First-principles data

[r²SCAN] orthorhombic CrMnAlC (Pmma, orthorhombic): largest atomic magnetic moment = 2.38 Bohr magnetons, saturation magnetisation μ_0M_s = 0.00 T, abs(P(EF)) = 0.00 %, ferromagnetic stabilization energy relative to the lowest competing magnetic order = -5 meV per magnetic atom
[r2SCAN+rVV10] hexagonal Sc6CuSn2 (P-62m, hexagonal): largest atomic magnetic moment = 0.48 Bohr magnetons, saturation magnetisation μ_0M_s = 0.27 T, abs(P(EF)) = 48 %, ferromagnetic stabilization energy relative to the lowest competing magnetic order = 16 meV per magnetic atom
[r²SCAN] cubic TaCoZn2 (Fm-3m, cubic): largest atomic magnetic moment = 1.60 Bohr magnetons, saturation magnetisation μ_0M_s = 0.00 T, abs(P(EF)) = 0.00 %, ferromagnetic stabilization energy relative to the lowest competing magnetic order = -107 meV per magnetic atom
[r²SCAN] monoclinic TaVS6 (Pm, monoclinic): largest atomic magnetic moment = 1.18 Bohr magnetons, saturation magnetisation μ_0M_s = 0.00 T, abs(P(EF)) = 0.00 %, ferromagnetic stabilization energy relative to the lowest competing magnetic order = -9 meV per magnetic atom
[r²SCAN] orthorhombic LaCrSe3 (Pnma, orthorhombic): largest atomic magnetic moment = 2.94 Bohr magnetons, saturation magnetisation μ_0M_s = 0.00 T, ferromagnetic stabilization energy relative to the lowest competing magnetic order = -2 meV per magnetic atom
[r2SCAN+U] triclinic MnTi2GeO6 (P1, triclinic): largest atomic magnetic moment = 4.15 Bohr magnetons, saturation magnetisation μ_0M_s = 0.00 T, ferromagnetic stabilization energy relative to the lowest competing magnetic order = -24 meV per magnetic atom
[r²SCAN] tetragonal MnCoSi4 (P4/mmm, tetragonal): largest atomic magnetic moment = 0.45 Bohr magnetons, saturation magnetisation μ_0M_s = 0.00 T, abs(P(EF)) = 0.00 %, ferromagnetic stabilization energy relative to the lowest competing magnetic order = -5 meV per magnetic atom
[r2SCAN+U+rVV10] monoclinic NiCo2SnO6 (C2/m, monoclinic): largest atomic magnetic moment = 2.71 Bohr magnetons, saturation magnetisation μ_0M_s = 0.00 T, ferromagnetic stabilization energy relative to the lowest competing magnetic order = -185 meV per magnetic atom
[r²SCAN] LuFe3 (R-3m): largest atomic magnetic moment = 2.66 Bohr magnetons, saturation magnetisation μ_0M_s = 1.26 T, abs(P(EF)) = 49 %, ferromagnetic stabilization energy relative to the lowest competing magnetic order = 54 meV per magnetic atom
[r²SCAN] triclinic Cu2TiO5 (P-1, triclinic): largest atomic magnetic moment = 0.39 Bohr magnetons, saturation magnetisation μ_0M_s = 0.00 T, abs(P(EF)) = 0.00 %, ferromagnetic stabilization energy relative to the lowest competing magnetic order = -10 meV per magnetic atom
[r²SCAN] monoclinic La2TiVO6 (P21/c, monoclinic): largest atomic magnetic moment = 1.89 Bohr magnetons, saturation magnetisation μ_0M_s = 0.00 T, ferromagnetic stabilization energy relative to the lowest competing magnetic order = -41 meV per magnetic atom
[r2SCAN+rVV10] monoclinic Ag12Zn12In11RuSe36 (Cm, monoclinic): largest atomic magnetic moment = 0.54 Bohr magnetons, saturation magnetisation μ_0M_s = 0.00 T, ferromagnetic stabilization energy relative to the lowest competing magnetic order = -2 meV per magnetic atom
[r²SCAN] tetragonal Ir2TiAl (I4/mmm, tetragonal) (remark: the magnetic order is undecided): largest atomic magnetic moment = 0.31 Bohr magnetons, saturation magnetisation μ_0M_s = 0.16 T, abs(P(EF)) = 0.00 %, ferromagnetic stabilization energy relative to the lowest competing magnetic order = 4 meV per magnetic atom
[r2SCAN0] Ba16SbO15 (Fmmm): largest atomic magnetic moment = 0.43 Bohr magnetons, saturation magnetisation μ_0M_s = 0.00 T
[r²SCAN] hexagonal TaMn2SiC2 (P63/mmc, hexagonal) (remark: the magnetic order is undecided): largest atomic magnetic moment = 2.49 Bohr magnetons, saturation magnetisation μ_0M_s = 0.00 T, abs(P(EF)) = 0.00 %, ferromagnetic stabilization energy relative to the lowest competing magnetic order = -1 meV per magnetic atom
[r²SCAN] trigonal K3Na2Hf3Ti4Te14 (P-3m1, trigonal) (remark: the magnetic order is undecided): largest atomic magnetic moment = 0.99 Bohr magnetons, saturation magnetisation μ_0M_s = 0.00 T, abs(P(EF)) = 0.00 %, ferromagnetic stabilization energy relative to the lowest competing magnetic order = 0.0 meV per magnetic atom
[r²SCAN] inverse Heusler Mn2NiSn: largest atomic magnetic moment = 3.85 Bohr magnetons, saturation magnetisation μ_0M_s = 0.06 T, abs(P(EF)) = 4 %, ferromagnetic stabilization energy relative to the lowest competing magnetic order = -234 meV per magnetic atom; vs measured: Mn2NiSn (alloy, Fm-3m): saturation moment per atom = 0.7 μB (3 K, SQUID M(H) extrapolated from 7 T to zero field)
[r²SCAN] tetragonal Fe3Se (P4/nmm, tetragonal) (remark: the magnetic order is undecided): largest atomic magnetic moment = 2.91 Bohr magnetons, saturation magnetisation μ_0M_s = 1.51 T, abs(P(EF)) = 3 %, ferromagnetic stabilization energy relative to the lowest competing magnetic order = 2.3 meV per magnetic atom
[r²SCAN] trigonal TaCo3Ga2 (P-3m1, trigonal): largest atomic magnetic moment = 0.91 Bohr magnetons, saturation magnetisation μ_0M_s = 0.32 T, abs(P(EF)) = 45 %, ferromagnetic stabilization energy relative to the lowest competing magnetic order = 48 meV per magnetic atom
[r2SCAN+rVV10] trigonal Ge2TaSe4 (P3m1, trigonal): largest atomic magnetic moment = 0.31 Bohr magnetons, saturation magnetisation μ_0M_s = 0.00 T, abs(P(EF)) = 0.00 %, ferromagnetic stabilization energy relative to the lowest competing magnetic order = -16 meV per magnetic atom
[r²SCAN] orthorhombic GdGaO3 (Pnma, orthorhombic): largest atomic magnetic moment = 6.86 Bohr magnetons, saturation magnetisation μ_0M_s = 0.00 T, ferromagnetic stabilization energy relative to the lowest competing magnetic order = -2 meV per magnetic atom
[r2SCAN+U+rVV10] orthorhombic Bi2CoO3(SO4) (Pbcm, orthorhombic): largest atomic magnetic moment = 2.57 Bohr magnetons, saturation magnetisation μ_0M_s = 0.00 T, ferromagnetic stabilization energy relative to the lowest competing magnetic order = -21 meV per magnetic atom
[r2SCAN+U] tetragonal VWO4 (P-421m, tetragonal): largest atomic magnetic moment = 1.56 Bohr magnetons, saturation magnetisation μ_0M_s = 0.00 T, ferromagnetic stabilization energy relative to the lowest competing magnetic order = -1 meV per magnetic atom
[r²SCAN] tetragonal Fe6H (P-4m2, tetragonal): largest atomic magnetic moment = 2.81 Bohr magnetons, saturation magnetisation μ_0M_s = 2.49 T, abs(P(EF)) = 52 %, ferromagnetic stabilization energy relative to the lowest competing magnetic order = 197 meV per magnetic atom